Q: What does r2SCAN+U give for NiAl2CrO6 [P1]?
A: The largest atom-resolved magnetic moment is 1.72 μ_B, the μ_0M is 0.00 T and the energy advantage of parallel spin alignment over the best alternative arrangement is -17 meV per magnetic atom.

Q: What does r²SCAN give for O8 Sr3 V2 Y1 [#8] (remark: the magnetic order is undecided)?
A: The largest atom-resolved magnetic moment is 1.20 μ_B, the μ_0M is 0.00 T and the energy advantage of parallel spin alignment over the best alternative arrangement is -1 meV per magnetic atom.

Task: estimate the r2SCAN+U result for Co2 Li3 O6 Ru1 [#12] (remark: the magnetic order is undecided).
Answer: largest atom-resolved magnetic moment 2.54 μ_B, μ_0M 0.00 T and energy advantage of parallel spin alignment over the best alternative arrangement -31 meV per magnetic atom

Task: estimate the r²SCAN result for K8 Sb3 [#164].
Answer: largest atom-resolved magnetic moment 0.19 μ_B, μ_0M 0.03 T, unsigned degree of spin polarisation at E_F 98 % and energy advantage of parallel spin alignment over the best alternative arrangement 4 meV per magnetic atom

Q: What does r²SCAN give for O1 Sn1 Ti3 [#221]?
A: The largest atom-resolved magnetic moment is 0.64 μ_B, the μ_0M is 0.52 T, the unsigned degree of spin polarisation at E_F is 9 % and the energy advantage of parallel spin alignment over the best alternative arrangement is 10 meV per magnetic atom.

Task: estimate the r2SCAN+rVV10 result for FeRe2O8 [C2/m].
Answer: largest atom-resolved magnetic moment 3.49 μ_B, μ_0M 0.29 T, unsigned degree of spin polarisation at E_F 100 % and energy advantage of parallel spin alignment over the best alternative arrangement 0.0 meV per magnetic atom

Task: estimate the r²SCAN result for Fe7PtN [I-4m2].
Answer: largest atom-resolved magnetic moment 3.04 μ_B, μ_0M 2.26 T, unsigned degree of spin polarisation at E_F 53 % and energy advantage of parallel spin alignment over the best alternative arrangement 111 meV per magnetic atom

Q: What does r²SCAN give for MnCuAs (copper manganese arsenide) [#62]?
A: The largest atom-resolved magnetic moment is 4.03 μ_B, the μ_0M is 0.00 T and the energy advantage of parallel spin alignment over the best alternative arrangement is -242 meV per magnetic atom.
As measured, it has an ordered moment of 4.3 μB (for Mn, give or take 0.2, at 6 K, by neutron diffraction, on a single crystal of Cu₀.₉₈Mn₀.₉₆As).